- GaAl2N3 (P3m1), -3% biaxial strain in the (0001) plane: HSE06 calculated energy gap 4.07 eV; vs measured: GaAl2N3 (alloy, P63mc): band gap 4.87 eV (film, optical transmittance and reflectance)
- TlF (P63/mmc): HSE06 calculated energy gap 3.77 eV
- LaMgSiB3 (P4/mmm): r2SCAN calculated energy gap 0.00 eV
- Cs2TlBiCl6 (Fm-3m): HSE06 calculated energy gap 2.68 eV
- Ruddlesden-Popper Ba2SnO4 (I4/mmm), at 3 GPa: PBE0@PBE calculated energy gap 5.33 eV
- sodium niobate (Pm-3m, no. 221): PBE calculated energy gap 1.65 eV; vs measured: optical gap 3.29 eV (cubic, powder, polymerised gel synthesis, UV-visible absorption)
- löllingite (iron diarsenide): HSE06 calculated energy gap 1.28 eV; vs measured: band gap 0.22 eV (marcasite/loellingite type, thermal gap, from slope Eg/2kT, intrinsic above 170 K, resistivity vs temperature)
- ZrSc₂Ru₃P₃ (Amm2, no. 38): WC calculated energy gap 0.00 eV
- BaBi₂HfO₆ (R3, no. 146): r2SCANh calculated energy gap 3.40 eV
- marcasite-type iron diselenide (Pnnm, no. 58), -1.2% biaxial strain parallel to (100): PBEsol calculated energy gap 0.25 eV; vs measured: unstrained FeSe2 (orthorhombic, Pnnm): band gap 1.0 eV
- zirconium titanate (I-4m2, no. 119), +1.6% biaxial strain parallel to (001): GW (G₀W₀@PBE) calculated energy gap 3.57 eV; vs measured: unstrained ZrTiO4 (alloy, Pbcn): band gap 3.65 eV (diffuse reflectance at room temperature)
- tungsten disulfide, sheet, bilayer, one layer rotated by 180°, S directly above W: PBEsol calculated energy gap 1.34 eV
- Rb₂KMoO₃F₃ (R3, no. 146): r2SCAN calculated energy gap 4.38 eV
- Cd₅ZnSSe₅ (Cm, no. 8), under uniaxial strain of -1.2% in the [010] direction: HSE06@PBE calculated energy gap 1.42 eV
- CdZn₃O₄ (P-43m, no. 215), in the unit cell of MgZn₃O₄: MS2 calculated energy gap 0.32 eV; vs measured: CdZn3O4 (alloy, P63mc): band gap 2.46 eV (film, near-band-edge luminescence)
- YBeScO₄ (Pnma, no. 62): HSE06 calculated energy gap 6.19 eV
- Tl₂Ag₂SiS₄ (Ibam, no. 72): r2SCAN+rVV10 calculated energy gap 1.80 eV
- Na5VO4F2 (P21/c): DD-r2SCANH calculated energy gap 8.54 eV
- lithium zinc phosphide (F-43m, no. 216): B3LYP calculated energy gap 2.54 eV; vs measured: band gap 2.04 eV (optical measurement at room temperature)
- cubic silver oxide (Pn-3m, no. 224): HSE06 calculated energy gap 1.14 eV; vs measured: band gap 1.46 eV (p-type)
- InGaAl₂N₄ (P3m1, no. 156), periodic 2/2 multilayer: PBEsol calculated energy gap 0.87 eV
- MoC₂ (P6/mmm, no. 191), in the unit cell of MoB₂: rSCAN calculated energy gap 0.00 eV
- ZnTe (F-43m), -3.6% biaxial strain in the (001) plane: revPBE+D3(BJ) calculated energy gap 1.43 eV; vs measured: unstrained ZnTe (zincblende, F-43m): band gap 2.3 eV
- Zn₄AlVO₈ (P2/m, no. 10): HSE06 calculated energy gap 1.76 eV